Computed values

With r2SCAN, we obtain for ZnGa2Al9 [No. 123] an abs. cross section per particle volume (small sphere in water, 400–700 nm) of 2.5 μm²/μm³ and an abs. cross section per particle volume (small sphere in water, 700–1350 nm) of 1.1 μm²/μm³.
Calculations on Cs2Ba3(P2O7)2 [No. 19] with rVV10 yield a volume per atom of 17.8 Å^3/atom. Experiment gives Cs2Ba3(P2O7)2 (P212121) a volume of 17.60 Å³/atom (296 K, diffraction).
Calculations on AgPdF3 [No. 11] with r2SCAN yield a highest polar longitudinal optical phonon frequency of 579 cm^-1.
Calculations on Sr6Fe(CN2)2N3 [No. 18] with r2SCAN (remark: without LO-TO splitting) yield an ω_max(Γ) of 2053 cm^-1.
With HSE06 + spin-orbit coupling, we obtain for free carriers (electrons) in YSc3S6 [No. 11] a S (300 K, doping 1e+18 cm⁻³) of -470 μV K⁻¹, a S (300 K, doping 1e+19 cm⁻³) of -275 μV K⁻¹, a S (300 K, doping 1e+20 cm⁻³) of -106 μV K⁻¹ and a S (300 K, doping 1e+21 cm⁻³) of -15 μV K⁻¹.
Calculations on SrAuSb [No. 187] (-1.6% [11-20] uniaxial strain) with r2SCAN (remark: without LO-TO splitting) yield an ω_max(Γ) of 155 cm^-1.
With r2SCAN, we obtain for Ba2LuIrO6 [Fm-3m] an avg. Bader vol. (Ba) of 22.0 Å3, an avg. Bader vol. (Lu) of 11.2 Å3, an avg. Bader vol. (Ir) of 11.0 Å3 and an avg. Bader vol. (O) of 12.7 Å3.
With r2SCAN, we obtain for Cs3RbPb2Ge2 [No. 5] a calculated energy band gap of 1.04 eV.
Calculations on chalcopyrite CdSiAs2 [I-42d] with HSE06 yield a calculated energy band gap of 1.51 eV. Experiment gives CdSiAs2 (I-42d) a band gap of 1.6 eV.
With r2SCAN, we obtain for Au4Al3Sn [No. 25] a reflectivity at 450 nm of 69 %, a reflectivity at 550 nm of 70 %, a reflectivity at 633 nm of 71 % and a reflectivity at 650 nm of 72 %.
Calculations on La3Pt3Ga [No. 12] with r2SCAN yield a Vzz(Ga) of 5.65 ×10²¹ V/m², a (Vxx − Vyy)/Vzz at the Ga site of 0.27, a Ga quadrupolar coupling constant CQ (absolute value) of 23.4 MHz and a highest ν_NQR(Ga) of 11.8 MHz.
With HSE06, we obtain for NaTlAg2Te2 [No. 164] a calculated energy band gap of 1.05 eV.
Calculations on MoPt2-type VPt2 (under biaxial strain of -1.5% in the (010) plane) with r2SCAN+SOC yield a volume per atom of 14.2 Å^3/atom. Experimentally, unstrained VPt2 (Immm) has a volume of 14.39 Å³/atom (diffraction).
With r2SCAN, we obtain for Ba2Sn8Bi [No. 2] a C11 of 66.4 GPa, a C12 of 29.9 GPa, a C13 of 27.3 GPa, a C22 of 59.0 GPa, a C23 of 28.5 GPa and a C33 of 60.1 GPa.
Calculations on KCr(SeO4)2 [No. 12] with r2SCAN yield a conduction-band effective mass of 2.30 m_e.
With r2SCAN with HSE06 band edges, we obtain for a Mg dopant on an Al site (Mg_{Al}) in CaAlTaO5 [No. 15] an unpaired electron number in the q = +2 state of 1, an unpaired electron number in the q = +1 state of 0.00, an unpaired electron number in the q = 0 state of 1 and an unpaired electron number in the q = -1 state of 0.00.